{"formula": "lanthanum ruthenium phosphide La3Ru4P4", "sg": "Immm", "xc": "r²SCAN", "average interband dielectric loss factor ε″ over the 800–2500 nm band": 30}
{"formula": "K2PbP4O12", "sg": "I-4", "xc": "r²SCAN", "largest linear electro-optic coefficient [pm/V]": 4.36, "(n³r)_max [pm/V]": 18.3, "largest n³r divided by the dielectric constant along the field [pm/V]": 1.65}
{"formula": "CoAsO4", "sg": "C2/m", "xc": "r²SCAN+rVV10", "conduction-band effective mass [mₑ]": 1.08}
{"formula": "Rb2LiPCl6", "sg": "Fm-3m", "xc": "r²SCAN+rVV10 shifted to the HSE06 gap", "direct optical absorption onset E_onset at 10 μm⁻¹ [eV]": 3.78, "589 nm absorption coefficient due to k-conserving transitions [per μm]": 0.00, "ideal PCE at 0.5 μm absorber thickness (direct transitions only) [%]": 0.3}
{"formula": "potassium lead magnesium chloride KPbMgCl6", "sg": "P-31c", "xc": "r²SCAN+rVV10", "conduction-band effective mass [mₑ]": 20.00}
{"formula": "TiVGeC", "sg": "P-3m1", "xc": "r²SCAN", "unscreened intraband plasma energy [eV]": 4.00, "minimum Drude plasma frequency over polarization directions [eV]": 2.89, "lowest-energy plasmon [eV]": 20.98, "absorptance averaged over the solar spectrum in the opaque limit [%]": 45, "luminous transmittance T_lum for a 10 nm thin film [%]": 27, "spectral width of the hyperbolic regime [eV]": 0.00}
{"formula": "theta-Al2O3", "sg": "C2/m", "case": "+1.6% uniaxial strain along [100]", "xc": "r²SCAN", "unit cell dimension a [angstrom]": 11.98, "unit-cell parameter b [angstrom]": 2.897, "lattice constant c [angstrom]": 5.592, "density ρ [g/cm3]": 3.595, "mean distance to the closest neighbouring atom [angstrom]": 1.786, "shortest center-to-vertex distance in the Al coordination polyhedron [angstrom]": 1.753, "experiment": "Al2O3 (C2/m): a = 11.854, b = 2.904, c = 5.622 Å (neutron powder diffraction, on the paper's own axes); unstrained Al2O3 (θ, C2/m): density = 3600 kg/m³ (approximate value)"}
{"formula": "Gd-Ni compound GdNi3", "sg": "R-3m", "xc": "r²SCAN", "n(Gd 5d) per atom summed over filled states": 2.4, "mean energy of the filled gadolinium 5d states measured from the Fermi level [eV]": -2.77, "n(Gd 4f) per atom summed over filled states": 7.1, "mean energy of the filled gadolinium 4f states measured from the Fermi level [eV]": -4.91, "n(Ni 3d) per atom summed over filled states": 8.8, "mean energy of the filled nickel 3d states measured from the Fermi level [eV]": -2.01}